Au2Bi (Fd-3m) by GGA-PBEsol => bulk modulus 123 GPa
intermetallic AuPdSn2 (11-20) (#164), slab thickness = 6.3 Å by r2SCAN+SOC (remark: doubtful: it includes the strain energy of another functional's geometry) => surface energy 0.9 J/m2
cesium strontium bromide Cs2SrBr4 (#122) by TASK => theoretical excess of the least direct gap over the band gap in TASK 0.00 eV
PdICl (#7) by rev-vdW-DF2 => exfoliation energy 19.0 meV/Å²
zinc-blende CuCl (F-43m) by GFN1-xTB (tight binding) => mean electron mass 0.41 m_e; vs measured: electron mass = 0.4 m_e (cubic (Td), single crystal)
BN (#216), uniaxially strained by -1.2% along [110] by HSE03 => theoretical band gap 5.4 eV; vs measured: unstrained BN (cubic, F-43m): band gap = 6.36 eV (indirect)
HgRb2SiS4 (#121) by r²SCAN => energy of formation -1.0 eV/atom
O3-type CrNaO2 by r2SCAN+rVV10 => bulk modulus 141 GPa
orthorhombic perovskite RhSmO3 by r²SCAN => energy of formation -2.4 eV/atom
calcium cadmium chromium oxide Ca3CdCr8O16 (#6) by r2SCAN+U => largest atomic moment 2.45 μB, magnetisation 0.00 T, lead of parallel spins over the best other order -5 meV per magnetic atom
ScGaAlN3 (P3m1) by LDA => mean electron mass 0.45 m_e
LaGeTaO6 (P312) by r2SCAN, for one domain at 0 K => size of the longitudinal piezoelectric coefficient d along c 0.0 pC/N
scrutinyite-type SnO2 (001), slab thickness = 7.9 Å by HSE06@PBE => surface electron affinity 6.4 eV; vs measured: SnO2 (P42/mnm): surface electron affinity = 4.8 eV
tapiolite-(Mn) (Ta2MnO6) by r2SCAN+U => density 8.00 g/cm³; vs measured: Ta2MnO6 (manganotantalite, Pbcn): density = 8.003 g/cm³ (given as specific gravity)
L12 Pt3Pd by GGA-PBE => bulk modulus 231 GPa
rock salt LaTe by r²SCAN => phonon-limited resistivity at 300 K 30 μΩ cm; vs measured: resistivity = 50 μΩ cm (NaCl type)
ordered In0.5Sc0.5N (#156) by GW (G0W0 from PBEsol) => theoretical smallest direct gap 2.246 eV
ThTe3 (P21/m) by an independent-particle absorption spectrum (r2SCAN+rVV10, shifted to G0W0's gap) => spread of the onset of absorption between polarisations 0.53 eV, limiting solar efficiency of a film 500 nm thick 28.0 %, absorption coefficient at 1064 nm 0.00 per μm, birefringence at 1064 nm 1.109, refractive index at 1064 nm 3.27, theoretical height of the onset of absorption above the band gap 0.16 eV
Ca7Tl3N2 (Cmmm) by GGA-PBE => volume 25 Å³/atom; vs measured: volume = 24.67 Å³/atom (diffraction)
CaCN2 (#166) by PET-OMAD-S (machine-learned potential) => volume 14 Å³/atom; vs measured: volume = 14.54 Å³/atom (diffraction)
Y8C3I10 (#12) by r2SCAN+rVV10 => net moment 0.0 μB/atom
K2ZrO3 (Cmcm) by r²SCAN => net moment 0.0 μB/atom
intermetallic Mg3LuSc2 (#164) by GGA-PBEsol => energy of formation 0.0 eV/atom
zinc blende MnTe by r2SCAN+rVV10 => energy of formation -0.5 eV/atom; vs measured: MnTe (P63/mmc): formation enthalpy = -111.3 kJ/mol (powder, 298 K, calorimetry)
full-Heusler SnNi2Hf (#225) by GGA-PBEsol => density of states within about 0.2 eV of the Fermi level 0.523 states/eV per atom, mean Fermi velocity 4.035 10⁵ m/s, Poisson's ratio (Hill average) 0.355, longitudinal speed of sound in a polycrystal 4.607 km/s, transverse speed of sound in a polycrystal 2.183 km/s, elastic Debye temperature 297.6 K; vs measured: Debye temperature = 280 K (Heusler)
intermetallic CaIn (#221) by r2SCAN, from the optical spectrum => plasma energy of the free electrons 6.38 eV
barium actinium gold silicide Ba2AcAu3Si3 (#194) by r2SCAN+rVV10 => net moment 0.0 μB/atom
BeCl2 (P-3m1), sheet, 3 layers by rev-vdW-DF2 => cleavage energy 0.3 J/m2
lithium indium aluminum telluride Li3InAl4Te8 (#81) by r²SCAN => volume 33 Å³/atom
ordered Ge0.5Si2.5N4 (#6) by GGA-PBEsol => theoretical smallest direct gap 4.139 eV
AlB2-type YB2 by r2SCAN+SOC => density of states within about 0.2 eV of the Fermi level 0.284 states/eV per atom, mean Fermi velocity 6.535 10⁵ m/s, Drude plasma energy (mean over directions) 5.259 eV, Drude plasma energy (in the basal plane) 5.468 eV, Drude plasma energy (along c) 4.813 eV, resistivity times mean free path, ρλ (mean over directions) 12.05 10⁻¹⁶ Ω m²
titanium tin oxide TiSnO4 (#7) by r²SCAN => energy of formation -2.6 eV/atom